According to DFT-LDA, Mg2ZnN2 (C2/m) has a calculated minimum vertical band gap of 0.625 eV. At the HSE06 hybrid DFT level, Cd2Hg2ZnSe5 (I-4m2) (-1% uniaxial strain along [001]) shows a calculated minimum vertical band gap of 0.804 eV, an E_strained − E_unstrained of 0.294 meV per atom and an applied uniaxial stress (σ > 0 for tension) of -0.288 GPa. According to DSH, GePtO4 (I41md) has a calculated minimum vertical band gap of 3.699 eV. According to DFT-LDA, AgNCO (Cmcm) has a calculated minimum vertical band gap of 1.829 eV. According to DFT-LDA, C2Cl16Si6 (P-1) (at 4.5 GPa) has a calculated minimum vertical band gap of 4.234 eV. At the r²SCAN50 level, Mg2HfO4 (C2/m) (-2.25% biaxial strain in the (100) plane) shows a calculated minimum vertical band gap of 8.904 eV. At the MS1 level, LaYO2H2 (P-4m2) shows a calculated minimum vertical band gap of 4.099 eV. According to DD-RSH-CAM, 2H-silicon carbide (started as wurtzite) has a calculated minimum vertical band gap of 5.260 eV. When SiC (3C, F-43m) is measured, the smallest direct gap is 5.8 eV (X5v-X1c critical point transition, assigned with band calculation, reflectivity). According to M05-2X, Cs4Pb4I3Cl9 (Pm) (+3% biaxial strain in the (100) plane) has a calculated minimum vertical band gap of 5.962 eV. At the HSE06 hybrid DFT level, Na5CuAs2 (R-3m) shows a calculated minimum vertical band gap of 1.216 eV. According to HISS, MgHg6Se6Te (R3m) has a calculated minimum vertical band gap of 0.360 eV. At the HSE06 hybrid DFT level, ordered Cd0.25Hg0.75Te (I-42m) (+6.75% shear strain between [001] and [110]) shows a calculated minimum vertical band gap of 0.270 eV. At the r2SCAN meta-GGA level, Cs2YbCl4 (I4/mmm) (at 4.5 GPa) shows a calculated minimum vertical band gap of 0.925 eV. At the BEEF-vdW level, Ca2Cu2PAs (P-6m2) (+1.6% uniaxial strain along [1-100]) (remark: doubtful: the gap is so narrow that the bands may be crossed or inverted) shows a calculated minimum vertical band gap of 0.538 eV. At the HSE06 hybrid DFT level, Hg3ZnTe4 (Pm) (-3.6% uniaxial strain along [100]) shows a calculated minimum vertical band gap of 0.537 eV. At the HSE06 hybrid DFT level, RbPtO6Cl (P312) shows a calculated minimum vertical band gap of 3.580 eV. According to DFT (PBEsol), Sr4SbPBr2 (P21/m) has a calculated minimum vertical band gap of 0.800 eV. At the rMS-RPBEl level, Sc2InAlN4 (R-3m) (+1.5% biaxial strain in the (0001) plane, other dimensions held) shows a calculated minimum vertical band gap of 2.457 eV. According to sX-LDA, Sr2CuO2I (R-3m) has a calculated minimum vertical band gap of 3.684 eV. At the SCAN level, 2H-gallium phosphide (+1.12% shear strain between [1-100] and [11-20]) shows a calculated minimum vertical band gap of 1.660 eV. In the lab, GaP (P63mc) shows a band gap of 2.19 eV (nanostructure, film, 10 K, photoluminescence excitation). According to rev-vdW-DF2, K2SnBr4 (C2/m) (remark: doubtful: it relaxed to a cell whose proportions differ from the given one's by over 8%) has a calculated minimum vertical band gap of 2.527 eV. According to HSE06+D3(BJ), Y4Se3SCl4 (Fmm2) (+2.25% shear strain between [100] and [001]) has a calculated minimum vertical band gap of 3.339 eV, an E_strained − E_unstrained of 0.335 meV per atom and a τ of 0.178 GPa. According to DFT (PBEsol), MgCd2Zn3Te6 (Pmm2) has a calculated minimum vertical band gap of 1.069 eV. According to HSE06 hybrid DFT, Ti2Pt2GeSi (P-4m2) (-1.2% biaxial strain in the (001) plane) has a calculated minimum vertical band gap of 1.612 eV. According to r²SCAN+SOC, ordered InP0.25Sb0.75 (P3m1) (on the lattice of In4AsSb3) (remark: doubtful: the gap is so narrow that the bands may be crossed or inverted) has a calculated minimum vertical band gap of 0.049 eV. According to HSE06 hybrid DFT, Zr2HfS2Se4 (P3m1) (on the lattice of Zr2TiS2Se4) has a calculated minimum vertical band gap of 1.661 eV. At the evGW@r²SCAN level, Ge2S3H2 (R-3) (+0.75% biaxial strain in the (0001) plane) shows a calculated minimum vertical band gap of 5.369 eV. According to HSE06 hybrid DFT, IrPTe (Pmn21) has a calculated minimum vertical band gap of 1.843 eV. According to HSE06 hybrid DFT, Mg3SSe2 (Immm) has a calculated minimum vertical band gap of 2.902 eV. At the DFT (PBEsol) level, ordered ZnS0.25Se0.75 (P3m1) (-1.5% biaxial strain in the (0001) plane, other dimensions held) shows a calculated minimum vertical band gap of 1.405 eV. According to DSH, C30H12O4 (P-1) (at 2 GPa) has a calculated minimum vertical band gap of 2.399 eV. Experimentally, C30H12O4 (P-1) has an optical gap of 2.2 eV (film, UV-vis absorption onset). According to r2SCAN meta-GGA, a (100)-oriented K2TlPO4 surface (Imm2) (5.7 Å film) has a calculated minimum vertical band gap of 3.326 eV.